Calculations on cubic Ba2HoReO6 (Fm-3m, no. 225) with r2SCAN meta-GGA yield a nearest-neighbour bond length d(Re–O) of 1.96 Å, a nearest-neighbour bond length d(Ho–O) of 2.21 Å and a nearest-neighbour bond length d(Ba–O) of 2.96 Å.

With r2SCAN and r2SCAN+rVV10, we obtain for GeS (Imm2) an ε_∞ of 8.06, an ionic dielectric constant of 4.44, a refractive index n of 2.84, a birefringence of 0.370, a below-gap reflectance of 0.230 and an optical polarizability of 8.00 Å³ per formula unit. Measurements on GeS (Pnma) find an electronic permittivity of 14.8 (along c) and a refractive index of 3.48 (at 589 nm).

Calculations on triclinic Zn5Ga6O14 (P-1, no. 2) with r2SCAN meta-GGA yield a compression modulus of 185 GPa.

With PBEsol+DMFT, we obtain for monoclinic FeCo4Pt8 (C2/m, no. 12) (P = 8 GPa) a largest paramagnetic-state d-shell local moment at long times of 2.631 μB and a max. d-shell μ_inst of 2.848 μB.

Calculations on monoclinic Y6Ge2SbS3 (C2/m, no. 12) with r2SCAN meta-GGA yield an enthalpy of formation of -1.7 eV atom⁻¹.

With r2SCAN meta-GGA, we obtain for tetragonal Y3RuAg2 (P4/mmm, no. 123) an optical absorption per unit volume of a small spherical particle in water between 400 and 700 nm of 25 μm²/μm³ and an optical absorption per unit volume of a small spherical particle in water between 700 and 1350 nm of 7.4 μm²/μm³.

Calculations on a TiPtGe (110)/ZrS3 (001) stack with r2SCAN+rVV10 with HSE06 band edges yield a valence band discontinuity ΔE_v (positive if higher in TiPtGe) of 1.45 eV and a conduction band discontinuity ΔE_c (positive if higher in TiPtGe) of 0.99 eV.

With DFT (PBEsol), we obtain for tetragonal Sr2SeH2 (I4/mmm, no. 139) a minimum optical phonon frequency ω_min at the Γ point (imaginary modes negative) of 99.45 cm^-1, a mean high-frequency relative permittivity of 5.237, a static refractive index n(0) averaged over directions of 2.288 and an optical birefringence (extraordinary minus ordinary) of 0.019.